formula; space group; system; theory; remark; result; experiment
Cd1 Hg2; P6/mmm; wavelength: 633, thickness: 10; r²SCAN, for the best-conducting or the mean polarisation; -; lowest plasmon energy for the most conductive or the average polarisation 6.83 eV; -
K1 O2 Sb1; C2/c; -; HSE06; -; calculated E_gap 2.93 eV; -
Ho2CoPa4O14; C2/m; -; r²SCAN+U; 4f levels left out; calculated smallest direct gap 3.23 eV; -
As1 K1 Zn1; P6_3/mmc; -; LDA; -; volume per atom 24.3 Å3/atom; volume = 26.43 Å³/atom (diffraction)